| compound | space group | system | functional | remark | result | measured |
|---|---|---|---|---|---|---|
| PdPtB | No. 31 | - | r²SCAN | - | Pd 4d electron count per atom (filled states) 9.2; band center ε_4d − EF of occupied Pd states -3.34 eV; Pt 5d electron count per atom (filled states) 8.9; band center ε_5d − EF of occupied Pt states -3.84 eV; B 2p electron count per atom (filled states) 2.4; band center ε_2p − EF of occupied B states -5.07 eV | - |
| MgZrSe2 | P63/mmc | - | HISS | - | calculated electronic band gap 0.76 eV | - |
| CaWO4·2H2O | No. 15 | - | r²SCAN+rVV10 | - | average Bader volume of Ca 12.0 Å3; average Bader volume of W 11.5 Å3; average Bader volume of O 18.1 Å3; average Bader volume of H 1.7 Å3 | - |
| In3Ga2As4P | No. 8 | - | HSE06 | - | harmonic mean of the directional hole effective masses 0.112 m0; mixing energy relative to Ga5As4P and In5As4P in the Imm2 structure 19.05 meV atom⁻¹ | - |
| Rh2Zn2B | No. 127 | - | r²SCAN | - | color coordinate L* 82; CIELAB a* (+ red, − green) -3; b* (CIELAB color) 9; CIELAB chroma C* 10 | - |
| MnCoGa | No. 107 | - | PBEsol | - | formation enthalpy -0.12 eV per atom | - |
| (10-10)-oriented Hf5Ge3 surface | No. 193 | - | r²SCAN | - | work function 4.39 eV | - |
| amorphous In2O3 | - | Gd on In's site, mean over sites | HSE06 | this method failed its lab check; a learned potential made the glass | charge-state transition level (+1/0) referenced to the VBM 0.68 eV; charge-state transition level (+1/0) under the CBM 1.44 eV | - |
| NiPd5In2 | No. 123 | double counting: following, kelvin: 600 | PBEsol+DMFT at 600 K | - | magnetic-ion character at the poorer band edge in DMFT, set to 0 if gapless or if a wide band determines the gap 0.00 % | - |
| RbCeCu2P2 | No. 164 | - | r²SCAN | - | unscreened plasma frequency 0.90 eV; vF,rms 1.54 ×10⁵ m/s; resistivity–mean free path product (ρλ) 129 ×10⁻¹⁶ Ω m²; lowest free-carrier plasma energy 0.19 eV; maximum plasma frequency 1.10 eV; ρ × λ (best axis) 87.3 ×10⁻¹⁶ Ω m² | - |
| NaScMnCl6 | No. 149 | - | PBEsol | - | arithmetic mean of the Voigt and Reuss shear moduli 9.98 GPa; Young's modulus (Voigt–Reuss–Hill average) 25.97 GPa; C11 47.52 GPa; C12 21.55 GPa; C13 12.72 GPa; C33 23.29 GPa | - |
| beta-magnesium sulphate | - | - | derived from diffusion Monte Carlo on cohesion (with LDA's fixed nodes) and from the RPA on formation and cohesion (on r²SCAN's orbitals) | - | RPA underestimation of the cohesive energy 0.27 eV per atom | - |
| copper germanate (CuGeO3) | No. 2 | - | r²SCAN+U | - | cell volume per atom 11.3 Å3/atom | CuGeO3 (Pmma): volume 11.98 Å³/atom (diffraction) |
| Y2MgFe2 | No. 65 | - | r²SCAN | - | smallest iron–iron separation d_min 2.41 Å; nearest-neighbour bond length d(Y–Fe) 2.94 Å; nearest-neighbour bond length d(Mg–Fe) 2.99 Å | - |
| KLaSe2 | No. 194 | - | r²SCAN+rVV10 | - | hole effective mass in the ab plane 2.1 m0; effective mass of holes in the c direction 0.71 m0 | - |
| La4FeCo2NiSi4 | P-42m | - | r²SCAN | - | cell volume per atom 20.2 Å3/atom | - |
| amorphous Si0.68H0.2N0.12 (mass density 2.341 g cm⁻³) | - | - | r²SCAN+rVV10 | a learned potential made the glass | harmonic lattice specific heat CV at 500 K 0.962 J/(g K); harmonic lattice specific heat CV at 600 K 1.01 J/(g K) | - |
| Ti4IrCu | No. 123 | - | r²SCAN | - | calculated electronic band gap Eg with SOC included 0.00 eV | - |
| CaIrAl6 | No. 123 | - | r²SCAN | - | mass density 4.255 g/cm³; nearest-neighbor distance averaged over all atoms 2.614 Å; unit-cell parameter a 4.216 Å; unit-cell parameter c 8.656 Å; Al–neighbour distance averaged over the 5 closest atoms 2.648 Å | - |
| RbVP2S7 | No. 5 | - | r²SCAN+rVV10 | - | energy above the convex hull 0.0 meV atom⁻¹; cohesive energy 3.89 eV per atom; mass density 2.68 g/cm³ | - |
| Cu2InAlS4 | No. 82 | F_{S} center, optimal growth conditions for forming the defect | r²SCAN with HSE06 band edges | - | formation energy in the +1 charge state with the Fermi level at the valence band maximum 0.65 eV; formation energy in the -1 charge state with the Fermi level at the valence band maximum 3.33 eV | - |
| stannite copper zinc tin sulfide | - | Zn_{Cu} center | r²SCAN with HSE06 band edges | - | charge-state transition level (+1/0) referenced to the VBM 1.14 eV; charge-state transition level (+1/0) under the CBM 0.02 eV | - |
| KCuFCl2 | I4/mcm | - | PBEsol | - | formation enthalpy -1.45 eV per atom | - |
| Mg8Pd2Au | No. 12 | - | r²SCAN | - | ε2 at 0.5 eV excluding the intraband (Drude) term 105; ε2 at 0.75 eV excluding the intraband (Drude) term 61; ε2 at 1 eV excluding the intraband (Drude) term 35; ε2 at 1.25 eV excluding the intraband (Drude) term 22; ε2 at 1.5 eV excluding the intraband (Drude) term 18; ε2 at 2 eV excluding the intraband (Drude) term 13 | - |